Simulation summary

With r2SCAN meta-GGA, we obtain for DyPt₄In₄ (P6₃/mmc) a ρλ figure of merit along the worst transport axis of 51.0 ×10⁻¹⁶ Ω m².

Calculations on C26H24Br2CoN4O8 (P-1) with r²SCAN+rVV10 yield a conduction-band density-of-states effective mass of 6.2 m₀, an effective conduction band density of states (300 K) of 3.9e+20 cm⁻³, a CB1–CB2 separation within the CBM spin channel of 0.00 eV, an energy of the opposite-spin conduction band minimum above the CBM of 0.01 eV, a density of states effective mass of holes of 12 m₀ and a VB effective density of states at room temperature of 1e+21 cm⁻³.

With r²SCAN shifted to the HSE06 gap, we obtain for GaPO4 (C2221) a direct optical absorption onset E<sub>onset</sub> at 1 μm⁻¹ of 7.53 eV, a calculated excess of the optical onset over the energy gap of 0.91 eV, a direct optical absorption onset E<sub>onset</sub> at 10 μm⁻¹ of 8.12 eV, a direct optical absorption coefficient α at λ = 589 nm of 0.00 per μm and an ideal solar conversion efficiency of a 0.5 micron thick PV cell without phonon-assisted absorption of 0.0 %.

With DFT (PBEsol), we obtain for V<sub>3</sub>CN<sub>2</sub> (Immm) a formation energy of -0.97 eV per atom.

With r²SCAN+rVV10, we obtain for amorphous Ge23Sn14Te32Se31 (remark: a learned potential made the glass; its conductivities tend to be high) a Cahill-Watson-Pohl minimum thermal conductivity at room temperature of 0.26 W/m·K, a glass-limit thermal conductivity from Cahill's formula for T ≫ Θ<sub>D</sub> of 0.27 W/m·K, a P-wave velocity V<sub>P</sub> of 2.34 km s⁻¹ and a shear sound velocity of 1.22 km s⁻¹.

With r2SCAN meta-GGA, we obtain for SrBe6ON4 (C2/c) an effective mass m<sub>n</sub>* for electrons 13° away from [101] of 0.57 m₀, an electron m* (∥ b) of 0.58 m₀ and an electron effective mass along a direction 32° from [001] of 0.87 m₀.

Calculations on Ag<sub>3</sub>MnF<sub>7</sub> (Cm) with MS-PBEl (remark: doubtful: it includes the strain energy of another functional's geometry) yield a formation energy of -1.54 eV per atom.

Calculations on SrAl<sub>2</sub>O<sub>4</sub> (R-3m) with an estimate of Ce³⁺'s light (r²SCAN+U ΔSCF and a learned potential's force constants) yield an estimated Stokes shift for trivalent cerium of 0.31 eV and an estimated FWHM of each of the two Ce³⁺ emission bands at room temperature of 233 meV.

Calculations on HgGeS (P3m1) with r²SCAN+rVV10 yield a ΔE<sub>hull</sub> of 83 meV/atom, a cohesive energy per atom of 2.74 eV per atom, a ρ<sub>calc</sub> of 6.76 g/cm3 and a formation energy with SOC of -0.095 eV per atom.

Calculations on CsCuHgF6 (Imma) with HSE06 hybrid DFT yield a calculated direct gap E<sub>g</sub>^dir of 2.73 eV and a bandgap calculated with spin–orbit coupling (SOC) of 2.64 eV.

Calculations on ordered Sn<sub>0.5</sub>Ge<sub>0.5</sub>As<sub>2</sub>Te<sub>4</sub> (C2/m) with HSE06 hybrid DFT yield a calculated VBM–CBM gap of 0.40 eV.

With r2SCAN meta-GGA, we obtain for Zr<sub>2</sub>Ta (C2/m) an elastic stiffness C44 of 53.5 GPa, an elastic stiffness C55 of 33.8 GPa, an elastic stiffness C66 of 45.6 GPa, an elastic stiffness C15 of -4.4 GPa, an elastic stiffness C25 of -7.9 GPa and an elastic stiffness C35 of 2.3 GPa.

Calculations on MgHg2Be2Te5 (Imm2) with r2SCAN meta-GGA yield a hole conductivity effective mass (directional harmonic mean) of 0.264 m₀.

With HSE06 with spin–orbit coupling, we obtain for holes in CaZnSn (P63/mmc) a peak thermoelectric power factor per relaxation time at room temperature of 4.8 ×10¹⁰ W/(m K² s), a peak thermoelectric power factor per relaxation time at 600 K of 15 ×10¹⁰ W/(m K² s) and a peak thermoelectric power factor per relaxation time at 900 K of 29 ×10¹⁰ W/(m K² s).

Calculations on LaCuZn<sub>3</sub> (P6<sub>3</sub>/mmc) with r2SCAN meta-GGA yield a reflectance at a wavelength of 450 nm of 59 %, a reflectance at a wavelength of 550 nm of 59 %, a reflectance at a wavelength of 633 nm of 63 % and a reflectance at a wavelength of 650 nm of 65 %.

Calculations on AgSbBr<sub>6</sub> (P4<sub>2</sub>/m) with r²SCAN+rVV10 yield an Ag-site V<sub>zz</sub> of 4.35 ×10²¹ V/m², a quadrupole asymmetry parameter for silver of 0.00, a Sb-site V<sub>zz</sub> of -3.61 ×10²¹ V/m², a quadrupole asymmetry parameter for antimony of 0.04, a Sb NQCC (absolute value) of 47.4 MHz and a highest pure quadrupole resonance frequency of antimony of 14.2 MHz.

Calculations on congolite (Fe<sub>3</sub>B<sub>7</sub>O<sub>13</sub>Cl) with r²SCAN+U yield a Cl c-axis RMS displacement at 298 K of 0.111 angstrom and a 298 K rms displacement ⟨u_⊥c²⟩^(1/2) of chlorine atoms of 0.096 angstrom.

Calculations on In2Te3 (I41md) with r²SCAN+rVV10 yield a first moment of the normalized indium partial phonon density of states of 116 cm-1 and a first moment of the normalized tellurium partial phonon density of states of 95 cm-1.

With r2SCAN meta-GGA, we obtain for the MgRuRhSi(110) surface (F-43m) (slab thickness = 12.6 Å) (remark: doubtful) a DOS near E<sub>F</sub> (about ±0.2 eV) of 0.475 states/eV per atom.

Calculations on RbCuRuF<sub>6</sub> (C2/c) with r²SCAN shifted to the HSE06 gap yield a principal refractive index at 589 nm (axis nearly normal to the ab plane) of 1.74, a 589 nm refractive index along an indicatrix axis inclined at 5° to a of 2.20 and a real part of the refractive index for E ∥ b at 589 nm of 2.24.

Calculations on RbMn(CO<sub>3</sub>)<sub>2</sub> (P-1) with r²SCAN+U yield a Rb 4p orbital occupancy per atom of 6.0, a barycentre of the filled part of the Rb 4p band referenced to the valence band edge E<sub>v</sub> of -8.98 eV, a Mn 3d orbital occupancy per atom of 4.9, a barycentre of the filled part of the Mn 3d band referenced to the valence band edge E<sub>v</sub> of -3.49 eV, a C 2p orbital occupancy per atom of 1.4 and a barycentre of the filled part of the C 2p band referenced to the valence band edge E<sub>v</sub> of -6.48 eV.

With r²SCAN with HSE06 band edges, we obtain for Ga vacancy in BaNdGaO4 (P212121) (remark: further charges may be stable) a zero-phonon line for electron capture in charge state -2 of 3.61 eV, a relaxation energy E<sub>rel</sub> (electron capture, initial charge -2) of 1.15 eV, an avg. phonon energy (e⁻ capture at q = -2) of 42 meV, a S (Huang–Rhys, lower bound) for e⁻ capture at q = -2 of 27.6, a classical electron capture barrier ΔE<sub>b</sub> (initial charge -2) of 1.31 eV and an emission peak energy for radiative electron capture in charge state -2 of 2.45 eV.

With HSE06+BSE, we obtain for zircon-type HfSiO<sub>4</sub> (under biaxial strain of +2% in the (100) plane) a lowest direct exciton binding energy of 0.995 eV, a lowest bright exciton energy of 6.377 eV and a real part of the complex refractive index at 589 nm with excitonic effects of 2.030.

With r²SCAN+rVV10, we obtain for BiIr2O7 (Imm2) a ρ<sub>calc</sub> of 9.02 g/cm3, an energy relative to the most stable decomposition products of 129 meV/atom, a cohesive energy per atom of 4.60 eV per atom and a density of states at the Fermi energy of 0.41 per eV per atom.